compound, space group, system, functional, remark, result, observed
Cd(N2H5)2(SO4)2, #2, hole transport, HSE06 with spin–orbit coupling, -, 900 K Seebeck coefficient when doped to 1e+18 carriers per cubic centimeter 787 uV/K; 900 K Seebeck coefficient when doped to 1e+19 carriers per cubic centimeter 588 uV/K; 900 K Seebeck coefficient when doped to 1e+20 carriers per cubic centimeter 390 uV/K; 900 K Seebeck coefficient when doped to 1e+21 carriers per cubic centimeter 194 uV/K, -
Tb3NS3, #62, -, r2SCAN, 4f levels left out, bandgap pressure coefficient αP -65.9 meV/GPa; calculated volume deformation potential of the band gap aV 4.72 eV; calculated direct-gap volume deformation potential aV 4.72 eV; inverse volume compressibility 71.6 GPa, -
CsErNb6Br18, #163, -, r²SCAN+rVV10, -, Cs-site Vzz 3.16 ×10²¹ V/m²; η of the EFG at Cs 0.00; magnitude of the Cs quadrupole coupling constant 0.262 MHz; highest nuclear quadrupole resonance frequency of cesium 0.056 MHz; Nb-site Vzz -2.69 ×10²¹ V/m²; η of the EFG at Nb 0.11, -
double perovskite Sr2ErRuO6, -, -, r2SCAN, -, V/N 13.5 Å³ per atom, volume = 13.54 Å³/atom (diffraction)
SrFeRhGe2, #119, -, r2SCAN, -, NN Fe–Ge separation 2.45 Å; NN Rh–Ge separation 2.45 Å; NN Sr–Ge separation 3.26 Å, -
AsSBr, #11, -, PBEsol+D3(BJ), -, hole eff. mass (directional harmonic avg.) 1.090 m₀; Voigt–Reuss–Hill shear modulus 13.23 GPa; E_VRH 34.53 GPa; Poisson's ratio (Voigt–Reuss–Hill average) 0.304, -
Nb2CoCuAl4, #166, -, r2SCAN, -, V/N 14.5 Å³ per atom, -
SrMgLa2, Pmm2, -, HSE06, -, formation energy from the elements 0.05 eV/atom, -